DFT results

| compound | space group | system | lab value | method | remark | result |
|---|---|---|---|---|---|---|
| olivine-type Mg2SiS4 | Pnma | - | - | r2SCANh | - | enthalpy of formation -1.4 eV/atom |
| ordered Sn0.5Ge0.5O2 | Cmmm | - | - | PBEsol | - | cell volume per atom 11 Å³ per atom |
| Lu2ZnTiO6 | R3 | - | - | r2SCAN | - | calculated density 7.83 g/cm3; energy above the convex hull of competing phases 53 meV/atom; energy of cohesion 6.39 eV/atom |
| WMnB | Pnma | transition: Curie | - | PBE force theorem | - | paramagnetic Curie temperature θp (force theorem) 672 K; magnon bandwidth W (force theorem) 323 meV; magnon stiffness calculated with the force theorem 211 meV Å² |
| ZnCo2O3 | Cc | - | - | PBE+U | - | enthalpy of formation -1.4 eV/atom |
| Cd2ZnS2Se | P3m1 | +1.5% equibiaxial strain in (0001) | - | GLLB-SC | - | directionally averaged hole effective mass (harmonic mean) 0.430 m_e |
| TiWAl6 | P4/mmm | - | - | SevenNet-l3i5 (machine-learned potential) | - | lowest ω_opt(Γ) (< 0 if imaginary) 104.3 cm-1 |
| Sc2AlN3 | I4/mmm | - | - | PET-OMAD-S (machine-learned potential) | - | elastic modulus C44 179.8 GPa; VRH Poisson's ratio 0.185; speed of sound (longitudinal, polycrystalline) 10.04 km s⁻¹; speed of sound (shear waves, polycrystal) 6.243 km s⁻¹; elastic-constant Debye temperature TD 940.8 K |
| B1 NaBr | - | - | Poisson's ratio = 0.27 (single crystal, 300 K, isotropic average of handbook single-crystal elastic constants) | LAK | - | VRH Poisson's ratio 0.239 |
| Y2Co3In | P63/mmc | no spin | - | r2SCAN | - | calculated density 7.61 g/cm3; energy of cohesion 4.14 eV/atom; density of states at the Fermi level 0.949 per eV per atom |
| ordered Sn0.25Si0.75S2 | P-4 | - | - | r2SCAN+rVV10 | - | cell volume per atom 23 Å³ per atom |
| VClF2 | Cc | - | - | r2SCAN+U | - | net magnetization 0.5 μ_B/atom |
| YbMgGe | Pnma | - | - | r2SCAN | - | enthalpy of formation -0.7 eV/atom |
| ordered Cd0.5Hg0.5Br2 | C2/m | sheet, thickness of 2 layers | - | PET-OMAD-S+D3(BJ) (machine-learned potential) | - | energy of cleavage 0.3 J/m2 |
| Li2PtP2O7 | Imma | - | - | rSCAN | - | calculated energy gap 1.4 eV |
| Ir3B2 | P63/mmc | - | - | r2SCAN | - | shear modulus 83 GPa; Young's modulus 229 GPa |
| MnWI5 | Cmme | - | - | r2SCAN+U+rVV10 | - | enthalpy of formation -0.5 eV/atom |
| Pb2HgCrO6 | P-1 | - | - | HSE06 | - | calculated energy gap 2.9 eV |
| RbMnFeSe3 | Ama2 | - | - | r2SCAN+rVV10 | - | calculated density 4.46 g/cm3; energy above the convex hull of competing phases 57 meV/atom; energy of cohesion 3.76 eV/atom |
| CaCuH2 | P4/mmm | - | - | r2SCAN | - | enthalpy of formation -0.3 eV/atom |
| PbIn2S4 | Pnma | - | - | r2SCAN | - | conduction-band effective mass 0.82 m_e |
| CsYMgTe3 | Cmcm | - | - | r2SCAN | - | calculated density 4.53 g/cm3; energy above the convex hull of competing phases -16 meV/atom; energy of cohesion 3.70 eV/atom |
| NaMnBi | P4/nmm | transition: Néel | - | r2SCAN+rVV10 fit to orders, mean field | - | mean-field T_N from exchange constants fitted to magnetic orderings 969 K |
| Fe5Ni | R-3m | - | - | MACE-MPA-0 (machine-learned potential) | without LO-TO splitting | highest Γ-point phonon frequency 232 cm-1 |
| PbGeSSe | Pm | - | - | LDA | doubtful: the gap is so narrow that the bands may be inverted | conduction-band effective mass 0.17 m_e |
| Ag2WO4 | Cc | - | Ag2WO4 (Fd-3m): band gap = 3.21 eV (powder, diffuse reflectance) | r2SCAN | - | calculated min. direct gap 1.74 eV |
| Ga2YN3 | I-4m2 | - | - | PET-OMAD-S (machine-learned potential) | - | bulk elastic modulus 148 GPa |
| CaCu3Zn2 | Cmmm | - | - | r2SCAN | - | net magnetization 0.0 μ_B/atom |
| fcc Na | - | - | - | EAM (force field) | - | E − E_bcc -3.23 meV/atom |
| BaTeF6 | Fdd2 | +1% axial strain in the [010] direction | - | PBEsol | doubtful | directionally averaged hole effective mass (harmonic mean) 4.661 m_e |
| tetragonal Pt2Si | - | - | a = 3.93, c = 5.91 Å (tetragonal), density = 15.196 g/cm³ (α, ZrH2 type, at 34 at.% Si, X-ray density) | PBEsol | - | a-axis lattice constant 3.930 Å; c 5.940 Å; calculated density 15.14 g/cm3; average distance from each atom to its closest neighbor 2.463 Å; shortest Si nearest-neighbour distance 2.463 Å; longest Si–X distance (X = first-shell neighbor) 2.463 Å |
| half-Heusler LuPdSb | - | - | - | HSE06 | - | calculated min. direct gap 1.11 eV |